Simulation summary

According to r2SCAN meta-GGA, the lanthanum rhodium phosphide LaRh6P4 (space group P-6m2) has an ε_1 at 633 nm of 12 and a dielectric loss factor ε″ at 633 nm wavelength of 20.
According to r2SCAN+U, BaCo2(PO4)2·H2O (space group C2) has a mass density of 4.09 g/cc.
At the r2SCAN+D3(BJ)-ATM level, the rubidium lithium bromide RbLiBr2 (space group Immm) (at 1.5 GPa) shows a cell volume per atom of 28.7 A^3/atom. As measured, RbLiBr2 (Cmcm) at ambient pressure has a volume of 31.56 Å³/atom (diffraction).
At the r2SCAN meta-GGA level, HfTiMnIr intermetallic (space group F-43m) shows an E_f of -0.61 eV per atom.
At the HSE06 + SOC level, alpha-HgI2 shows an intrinsic S at 900 K of -672 μV/K.
At the r2SCAN+rVV10 level, the tin selenide SnSe (space group I4/m) (remark: without LO-TO splitting) shows a maximum zone-center phonon frequency (no LO-TO splitting) of 205 cm⁻¹.
At the DFT-LDA level, the cesium potassium vanadium bromide Cs2KVBr6 (space group Fm-3m) (on the lattice of Cs2KVCl6) shows a spin polarisation in the vicinity of the Fermi level of 100 % and a largest local spin magnetic moment μ_spin of 1.756 μ_B.
According to PBEsol+DMFT at 600 K with U = 6.2 eV, J = 0.76 eV and a fixed double counting, CrGa4 (space group Pnnm) (u: 6.2, j: 0.76, double counting: fixed, bands: pbesol, kelvin: 600) has a magnetic-ion contribution to the states at the poorer edge of the DMFT gap (0 if there is no gap or a wide band sets it) of 0.00 %.
According to r2SCAN + SOC, holes in KSrAsO4·8H2O (space group I41md) (remark: The holes are so heavy that they may hop rather than move in bands, which the calculation assumes) has a Seebeck coefficient at 600 K and a carrier concentration of 1e+18 cm⁻³ of 813 μV/K, a Seebeck coefficient at 600 K and a carrier concentration of 1e+19 cm⁻³ of 614 μV/K, a Seebeck coefficient at 600 K and a carrier concentration of 1e+20 cm⁻³ of 416 μV/K and a Seebeck coefficient at 600 K and a carrier concentration of 1e+21 cm⁻³ of 216 μV/K.
According to r2SCAN+rVV10 with HSE06 band edges, RbGeI3(110) deposited on WSe2(0001) has a valence band offset E_v(RbGeI3) − E_v(WSe2) of 0.190 eV and a conduction band offset E_c(RbGeI3) − E_c(WSe2) of -0.868 eV.
According to RPBE, a (010)-oriented surface of Sr3Pd3In intermetallic (space group Cmcm) has a RPBE E_ad(OH) of -1.68 eV.
According to r2SCAN+rVV10 with HSE06 band edges, OsAs2(101) deposited on AlSb(100) has a valence band offset E_v(OsAs2) − E_v(AlSb) of -0.0558 eV and a conduction band offset E_c(OsAs2) − E_c(AlSb) of -0.356 eV.
At the r2SCAN meta-GGA level, HfVGaN (space group P-3m1) shows an ω_p of 3.06 eV, a Fermi-surface rms average of v_F of 3.83 ×10⁵ m/s, a ρ·λ of 24.3 ×10⁻¹⁶ Ω m², a ħω_p,min of 0.28 eV, a maximum plasma energy ħω_p of 3.74 eV and a ρλ product along the best axis of 16.2 ×10⁻¹⁶ Ω m².
According to r2SCAN meta-GGA, the lanthanum cobalt niobium nitride LaCoNb2N4 (space group Cmcm) has an E_f of -1.10 eV per atom.
At the r2SCAN meta-GGA level, the calcium lanthanum platinum oxide CaLa2PtO6 (space group P21/c) (at 600 K) shows a median mean free path of heat carriers of 14 nm, a κ-weighted median phonon speed of 2.7 km/s and a median phonon lifetime (heat-carrying modes) of 4.5 ps.
According to HSE06 hybrid DFT, AgPPtS2 (space group Cmc21) has a calculated min. direct gap of 1.32 eV, a bandgap calculated with spin–orbit coupling (SOC) of 0.96 eV and a calculated SOC-corrected minimum direct gap of 1.37 eV.
According to r2SCAN+rVV10 with HSE06 band edges, tetragonal BaTiO3(110) covered by NiAl(110) (remark: this method failed a lab check: a barrier's change between two metals on one substrate) has an n-type barrier height of 0.03 eV and a p-type barrier height of 3.25 eV.
According to r2SCAN meta-GGA, the (011) surface of Aurivillius-phase SrBi2Ta2O9 (space group Cmc21) has a specific surface energy of 1.09 J/m^2.
According to r2SCAN+D4, T′-phase CuLa2O4 (+2% biaxial strain in the (110) plane) has a cell volume per atom of 14.7 A^3/atom. When unstrained CuLa2O4 (Cmce) is measured, the volume is 13.58 Å³/atom (diffraction).
At the GGA-PBEsol level, InGaAs2O8 (space group C2) (remark: doubtful) shows a directional harmonic mean hole mass ⟨1/m_h*⟩⁻¹ of 4.124 mₑ.
At the r2SCAN+rVV10 level, glassy Si:H (7 at.% H, 2.303 g/cm3) (remark: a learned potential made the glass) shows a harmonic phonon specific heat at 100 K of 0.300 J g⁻¹ K⁻¹, a harmonic phonon specific heat at 150 K of 0.467 J g⁻¹ K⁻¹, a harmonic phonon specific heat at 200 K of 0.593 J g⁻¹ K⁻¹, a harmonic phonon specific heat at 250 K of 0.681 J g⁻¹ K⁻¹, a harmonic phonon specific heat at room temperature of 0.741 J g⁻¹ K⁻¹ and a harmonic phonon specific heat at 400 K of 0.814 J g⁻¹ K⁻¹.
According to r2SCAN meta-GGA, Y2Au6Al3 intermetallic (space group R-3c) has an ω_p of 2.90 eV, a Fermi-surface rms average of v_F of 3.88 ×10⁵ m/s, a ρ·λ of 25.6 ×10⁻¹⁶ Ω m², a ħω_p,min of 2.66 eV, a maximum plasma energy ħω_p of 3.33 eV and a ρλ product along the best axis of 21.7 ×10⁻¹⁶ Ω m².
At the r2SCAN meta-GGA level, the calcium zirconium oxide Ca6ZrO8 (space group Fm-3m) shows a formation energy relative to the convex hull of 16 meV/atom, a cohesive energy E_c of 6.06 eV per atom and a mass density of 3.51 g/cc.
According to PBEsol + SOC, L12 Pt3Y has a superconducting critical temperature T_c at μ* = 0.10 of 0.00 K and a superconducting critical temperature T_c at μ* = 0.16 of 0.00 K.
According to GGA-PBEsol, a nanosheet of NbSeTe (on the lattice of MoSeTe) (remark: doubtful) has a workfunction of 4.80 eV.
According to r2SCAN meta-GGA, rutile FeO2 has a B_0 of 139 GPa.
According to r2SCAN meta-GGA, the gadolinium platinum silicide Gd3Pt2Si4 (space group C2/m) has a Si 3p electron count per atom (filled states) of 3.0 and a mean energy of the filled silicon 3p states measured from the Fermi level of -3.28 eV.
According to DFT-LDA, a nanosheet of SeTeW has an ionization potential (IP) of 4.78 eV.
At the r2SCAN+U level, the lithium indium molybdenum oxide LiInMo3O8 (space group P3m1) shows an average self-force constant of Li of 102 N/m, an average self-force constant of In of 232 N/m, an average self-force constant of Mo of 588 N/m and an average self-force constant of O of 244 N/m.
According to r2SCAN + SOC, the rhodium nickel germanide Rh2NiGe (space group Fmmm) has an orbital moment μ_L of Ni for spins parallel to the c axis of 0.050 μ_B.
At the QSGW level, the thallium platinum selenide TlPt2Se3 (space group P-3m1) shows a calculated VBM–CBM gap of 0.69 eV.
At the r2SCAN+rVV10 level, α-CsCl (space group Pm-3m) shows an E_coh of 3.39 eV per atom. In experiments on CsCl (Pm-3m), the cohesive energy is 3.23 eV per atom.